{"compound": "C6H3Cl2OTl", "space_group": "P21/c, no. 14", "method": "r2SCAN+rVV10", "Tl 6s PDOS per atom integrated over occupied states": 1.9, "occupied Tl 6s band center relative to the valence band maximum [eV]": -3.59, "Tl 6p PDOS per atom integrated over occupied states": 0.6, "occupied Tl 6p band center relative to the valence band maximum [eV]": -3.80, "H 1s PDOS per atom integrated over occupied states": 0.7, "occupied H 1s band center relative to the valence band maximum [eV]": -6.37}
{"compound": "RhPt3Zn4", "space_group": "P4/mmm, no. 123", "method": "DFT-r2SCAN", "ωp [eV]": 5.63, "square root of the mean-square Fermi velocity [×10⁵ m/s]": 9.34, "bulk resistivity × electron mean free path [×10⁻¹⁶ Ω m²]": 16.2, "ħω_p,min [eV]": 5.33, "highest plasma frequency ωp in any direction [eV]": 5.77, "resistivity × MFP along the best axis [×10⁻¹⁶ Ω m²]": 14.8}
{"compound": "La2Fe2Ge2N", "space_group": "C2/m, no. 12", "method": "DFT-r2SCAN", "mean Fe spin magnetic moment including the spin polarization it induces [μB]": 2.71}
{"compound": "alpha-CF4", "space_group": "C2/c", "system": "at 4 GPa", "method": "r2SCAN+D3(BJ)", "remark": "doubtful: two programs disagree under rVV10", "average volume per atom [Å³ per atom]": 10.1, "experiment": "CF4 (C2/c) at ambient pressure: volume = 13.32 Å³/atom (diffraction)"}
{"compound": "Ho3Cu4Ge4", "space_group": "Immm", "method": "DFT-r2SCAN", "EFG Vzz (Cu) [×10²¹ V/m²]": -1.73, "η of the EFG at Cu": 0.73, "absolute value of eQV_zz/h at the copper nucleus [MHz]": 9.21, "highest pure quadrupole resonance frequency of copper [MHz]": 4.99}
{"compound": "ordered Cd0.5Zn0.5S", "space_group": "P-4m2, no. 115", "system": "at 0.5 GPa", "method": "DFT-HSE06", "calculated minimum direct band gap [eV]": 2.586}
{"compound": "Ba2ZnTe2F2", "space_group": "P-4m2, no. 115", "method": "r2SCAN+rVV10", "formation energy from the elements [eV atom⁻¹]": -2.58}
{"compound": "VSiAs", "space_group": "Pnma, no. 62", "method": "r2SCAN+rVV10", "total magnetic moment per atom [μB per atom]": 0.00}